Computed values

CdTe, (001)-plane biaxial strain: +1% by bond-order (force field) → atomic volume 34.4 Å3/atom [measured: unstrained CdTe (F-43m): volume 34.01 Å³/atom (diffraction)]
tetragonal LuCaC4 (No. 141) by r2SCAN → atomic volume 13.9 Å3/atom
cubic AlCu2Mo (No. 216) by PBE → atomic volume 13.8 Å3/atom
trigonal RbSO3Br (No. 164) by r2SCAN → atomic volume 29.6 Å3/atom
rhombohedral PdCs3Cl (No. 161) by r2SCAN+rVV10 → atomic volume 48.8 Å3/atom
CaMg3O4 (Pm-3m) by r2SCAN → atomic volume 10.6 Å3/atom
α-NaH2N by r2SCAN → atomic volume 11.2 Å3/atom [measured: volume 11.79 Å³/atom (diffraction)]
rock-salt SrO (No. 225), (001)-plane biaxial strain: +2.25% by PBEsol → atomic volume 17.4 Å3/atom [measured: unstrained SrO (Fm-3m): volume 17.18 Å³/atom (diffraction)]
tetragonal YCaTe2 (No. 123) by r2SCAN+rVV10 → atomic volume 30.0 Å3/atom
LiAgF4 (I4/mcm) by r2SCAN → atomic volume 11.7 Å3/atom
tetragonal PbSrF4 (No. 123) by PET-OMAD-S (machine-learned potential) → atomic volume 16.5 Å3/atom
tetragonal GePbC2 (No. 115) by PET-MAD-S 1.6+D3(BJ) (machine-learned potential) → atomic volume 14.9 Å3/atom